DFT results

BrLaPt [P-3m1] by HSE06, with r2SCAN's spin-orbit correction → calculated band gap energy Eg of the photodiode material 1.48 eV
metanatrolite (Al2Na2O10Si3) [C2] by DFT (r2SCAN) → elastic stiffness C46 3.9 GPa
Ac3Ga5O14Si [P3] by DFT (r2SCAN) → energy above the hull (EAH) 0.0 meV per atom, cohesive energy 5.82 eV/atom, ρ 6.90 g/cm^3, formation enthalpy with spin-orbit coupling -2.810 eV/atom
Zn2TiO4 [Imma], electrons by HSE06+SOC → peak thermoelectric power factor per relaxation time at 300 K 4.9 ×10¹⁰ W/(m K² s), peak thermoelectric power factor per relaxation time at 600 K 15 ×10¹⁰ W/(m K² s), peak thermoelectric power factor per relaxation time at 900 K 26 ×10¹⁰ W/(m K² s)
D019 Fe3Ge [P63/mmc] by DFT-PBEsol → density of states N(E) averaged over approximately EF ± 0.2 eV 0.721 states/eV per atom, spin polarisation near the Fermi level -27.84 %, largest local spin magnetic moment μ_spin 2.079 μ_B, magneto-crystalline anisotropy energy per atom (positive values indicate an easy axis) -0.010 meV per atom, E_MCA/V (easy axis positive) -0.140 MJ/m³, mL (most magnetic element) 0.050 μ_B; vs experiment: ordered moment = 2 μB (hexagonal kagome, Mn3Sn type, for Fe)
C13H15NO3 [Cc] by hybrid DFT (HSE06) → calculated minimum vertical gap between the valence and conduction bands 4.87 eV, calculated energy gap including spin-orbit interaction 4.85 eV
La3Ag3In8 [Immm] by DFT (r2SCAN) → elastic stiffness C11 112 GPa, elastic stiffness C12 61.1 GPa, elastic stiffness C13 35.7 GPa, elastic stiffness C22 90.5 GPa, elastic stiffness C23 42.2 GPa, elastic stiffness C33 102 GPa
GaNi2Sc [Fm-3m] by DFT (r2SCAN) → number of electrons in occupied 3d states per Sc atom 2.0, barycentre of the filled part of the Sc 3d band referenced to the Fermi energy -2.57 eV, number of electrons in occupied 3d states per Ni atom 8.9, barycentre of the filled part of the Ni 3d band referenced to the Fermi energy -2.03 eV, number of electrons in occupied 4s states per Ga atom 1.2, barycentre of the filled part of the Ga 4s band referenced to the Fermi energy -7.34 eV